First-principles data

crystal	space group	functional	result	measured
CuAgAu	P2_1/m	r2SCAN meta-GGA	E_hull 39 meV/atom; cohesive energy 3.41 eV per atom; total density of states (TDOS) at EF 0.27 per eV per atom; γ_band 1.89 mJ/(mol K²); density ρ 13.16 g/cm^3; ΔEf with SOC -0.026 eV per atom	-
PtAuIn4	P4/mmm	r2SCAN meta-GGA	E_hull 1 meV/atom; cohesive energy 3.58 eV per atom; total density of states (TDOS) at EF 0.33 per eV per atom; γ_band 4.74 mJ/(mol K²); density ρ 10.39 g/cm^3; ΔEf with SOC -0.467 eV per atom	-
RbTl2Cu2F7	I4/mmm	r2SCAN meta-GGA	E_hull 25 meV/atom; cohesive energy 3.65 eV per atom; total density of states (TDOS) at EF 0.15 per eV per atom; γ_band 4.3 mJ/(mol K²); density ρ 6.76 g/cm^3; ΔEf with SOC -2.049 eV per atom	-
Nb12RhSn3	Pmmm	r2SCAN meta-GGA	E_hull 12 meV/atom; cohesive energy 6.01 eV per atom; total density of states (TDOS) at EF 0.86 per eV per atom; γ_band 32.3 mJ/(mol K²); density ρ 8.96 g/cm^3; ΔEf with SOC -0.237 eV per atom	-
Rh2Ga	P63/mmc	r2SCAN meta-GGA	E_hull 67 meV/atom; cohesive energy 4.99 eV per atom; total density of states (TDOS) at EF 0.59 per eV per atom; γ_band 4.17 mJ/(mol K²); density ρ 11.02 g/cm^3	-
NbPd8Zn2	C2/m	r2SCAN meta-GGA	E_hull 63 meV/atom; cohesive energy 4.23 eV per atom; total density of states (TDOS) at EF 0.58 per eV per atom; γ_band 15.0 mJ/(mol K²); density ρ 10.96 g/cm^3	-
Ti3TcZn2	P4/mmm	r2SCAN meta-GGA	E_hull 5 meV/atom; cohesive energy 4.26 eV per atom; total density of states (TDOS) at EF 0.55 per eV per atom; γ_band 7.86 mJ/(mol K²); density ρ 6.78 g/cm^3	-
Sr2NiZnGa2	Ibam	r2SCAN meta-GGA	E_hull 63 meV/atom; cohesive energy 2.93 eV per atom; total density of states (TDOS) at EF 0.63 per eV per atom; γ_band 8.88 mJ/(mol K²); density ρ 5.17 g/cm^3	-
Y2CrNiSi2C	Cm	r2SCAN meta-GGA	E_hull 36 meV/atom; cohesive energy 5.41 eV per atom; total density of states (TDOS) at EF 0.44 per eV per atom; γ_band 7.35 mJ/(mol K²); density ρ 5.31 g/cm^3	-
Ba3Ag2Zn	P4/mmm	r2SCAN meta-GGA	E_hull 41 meV/atom; cohesive energy 2.42 eV per atom; total density of states (TDOS) at EF 0.92 per eV per atom; γ_band 12.96 mJ/(mol K²); density ρ 5.63 g/cm^3	-
CaCrMnC2	I-4m2	r2SCAN meta-GGA	E_hull 106 meV/atom; cohesive energy 4.86 eV per atom; total density of states (TDOS) at EF 0.33 per eV per atom; γ_band 3.90 mJ/(mol K²); density ρ 4.38 g/cm^3	-
Cs6OsP4	P6_3mc	r2SCAN+rVV10	E_hull 26 meV/atom; cohesive energy 2.95 eV per atom; total density of states (TDOS) at EF 0.29 per eV per atom; γ_band 7.5 mJ/(mol K²); density ρ 4.38 g/cm^3; ΔEf with SOC -0.451 eV per atom	-
Ca2LaZn2	Cmcm	r2SCAN meta-GGA	E_hull 68 meV/atom; cohesive energy 2.40 eV per atom; total density of states (TDOS) at EF 0.61 per eV per atom; γ_band 7.25 mJ/(mol K²); density ρ 4.07 g/cm^3	-
BaCaAu2Ga2	P-3m1	r2SCAN meta-GGA	E_hull 42 meV/atom; cohesive energy 3.49 eV per atom; total density of states (TDOS) at EF 0.73 per eV per atom; γ_band 10.26 mJ/(mol K²); density ρ 7.95 g/cm^3; ΔEf with SOC -0.731 eV per atom	-
CaHfTiIr2	I-4m2	r2SCAN meta-GGA	E_hull 30 meV/atom; cohesive energy 6.27 eV per atom; total density of states (TDOS) at EF 0.74 per eV per atom; γ_band 8.75 mJ/(mol K²); density ρ 10.44 g/cm^3; ΔEf with SOC -0.794 eV per atom	-
SrCa3Zn	P2_1/m	r2SCAN meta-GGA	E_hull 54 meV/atom; cohesive energy 1.95 eV per atom; total density of states (TDOS) at EF 0.81 per eV per atom; γ_band 9.60 mJ/(mol K²); density ρ 2.29 g/cm^3	-
Mo3Fe3C	Fd-3m	r2SCAN meta-GGA	E_hull 59 meV/atom; cohesive energy 5.50 eV per atom; total density of states (TDOS) at EF 0.79 per eV per atom; γ_band 13.09 mJ/(mol K²); density ρ 8.87 g/cm^3	-
epsilon-Ti2N	P42/mnm	r2SCAN meta-GGA	E_hull 0.0 meV/atom; cohesive energy 6.18 eV per atom; total density of states (TDOS) at EF 0.45 per eV per atom; γ_band 3.21 mJ/(mol K²); density ρ 4.95 g/cm^3	density = 4.913 g/cm³ (X-ray density)
Ni2CuAl	Cmmm	r2SCAN meta-GGA	E_hull 46 meV/atom; cohesive energy 4.54 eV per atom; total density of states (TDOS) at EF 0.36 per eV per atom; γ_band 3.36 mJ/(mol K²); density ρ 7.65 g/cm^3	-
V6CoIr5	C2/m	r2SCAN meta-GGA	E_hull 49 meV/atom; cohesive energy 6.20 eV per atom; total density of states (TDOS) at EF 0.52 per eV per atom; γ_band 14.6 mJ/(mol K²); density ρ 13.63 g/cm^3; ΔEf with SOC -0.498 eV per atom	-
Sr8In2Sn	C2/m	r2SCAN meta-GGA	E_hull 28 meV/atom; cohesive energy 2.47 eV per atom; total density of states (TDOS) at EF 0.35 per eV per atom; γ_band 9.1 mJ/(mol K²); density ρ 3.86 g/cm^3; ΔEf with SOC -0.430 eV per atom	-
Sr3Ni6Si2P4	Immm	r2SCAN meta-GGA	E_hull 63 meV/atom; cohesive energy 4.54 eV per atom; total density of states (TDOS) at EF 0.56 per eV per atom; γ_band 19.7 mJ/(mol K²); density ρ 5.30 g/cm^3	-
Ag3In4	P6/mmm	r2SCAN meta-GGA	E_hull 96 meV/atom; cohesive energy 2.57 eV per atom; total density of states (TDOS) at EF 0.36 per eV per atom; γ_band 5.95 mJ/(mol K²); density ρ 8.54 g/cm^3	-
V3Mo2Cr2	C2/m	r2SCAN meta-GGA	E_hull 76 meV/atom; cohesive energy 4.62 eV per atom; total density of states (TDOS) at EF 0.68 per eV per atom; γ_band 11.27 mJ/(mol K²); density ρ 7.83 g/cm^3	-
Y3Cu4Ge4	Immm	r2SCAN meta-GGA	E_hull 26 meV/atom; cohesive energy 4.61 eV per atom; total density of states (TDOS) at EF 0.39 per eV per atom; γ_band 10.2 mJ/(mol K²); density ρ 6.76 g/cm^3	-
PdAuGa2	C2/m	r2SCAN meta-GGA	E_hull 69 meV/atom; cohesive energy 3.67 eV per atom; total density of states (TDOS) at EF 0.37 per eV per atom; γ_band 3.48 mJ/(mol K²); density ρ 10.48 g/cm^3; ΔEf with SOC -0.378 eV per atom	-
V4GaSiC2	P-6m2	r2SCAN meta-GGA	E_hull 22 meV/atom; cohesive energy 5.76 eV per atom; total density of states (TDOS) at EF 0.41 per eV per atom; γ_band 7.84 mJ/(mol K²); density ρ 5.89 g/cm^3	-
Ti2Rh2Zn	Immm	r2SCAN meta-GGA	E_hull 172 meV/atom; cohesive energy 4.91 eV per atom; total density of states (TDOS) at EF 0.73 per eV per atom; γ_band 8.65 mJ/(mol K²); density ρ 7.90 g/cm^3	-
Y2Pd2Al	Immm	r2SCAN meta-GGA	E_hull 24 meV/atom; cohesive energy 4.90 eV per atom; total density of states (TDOS) at EF 0.57 per eV per atom; γ_band 6.65 mJ/(mol K²); density ρ 6.64 g/cm^3	-
ordered Ba0.5Ca0.5Sn	Cmcm	r2SCAN meta-GGA	E_hull 35 meV/atom; cohesive energy 3.42 eV per atom; total density of states (TDOS) at EF 0.32 per eV per atom; γ_band 1.48 mJ/(mol K²); density ρ 5.03 g/cm^3; ΔEf with SOC -0.765 eV per atom	-
MnTe2	R-3m	r2SCAN+rVV10	E_hull 46 meV/atom; cohesive energy 3.19 eV per atom; total density of states (TDOS) at EF 0.31 per eV per atom; γ_band 2.22 mJ/(mol K²); density ρ 5.93 g/cm^3; ΔEf with SOC -0.366 eV per atom	MnTe2 (Pa-3): density = 6.15 g/cm³ (from lattice constant), formation enthalpy = -124.7 kJ/mol (powder, 298 K, EMF with liquid electrolyte)
Y3Fe2Ir4	P-1	r2SCAN meta-GGA	E_hull 5 meV/atom; cohesive energy 6.28 eV per atom; total density of states (TDOS) at EF 0.57 per eV per atom; γ_band 12.15 mJ/(mol K²); density ρ 12.13 g/cm^3; ΔEf with SOC -0.708 eV per atom	-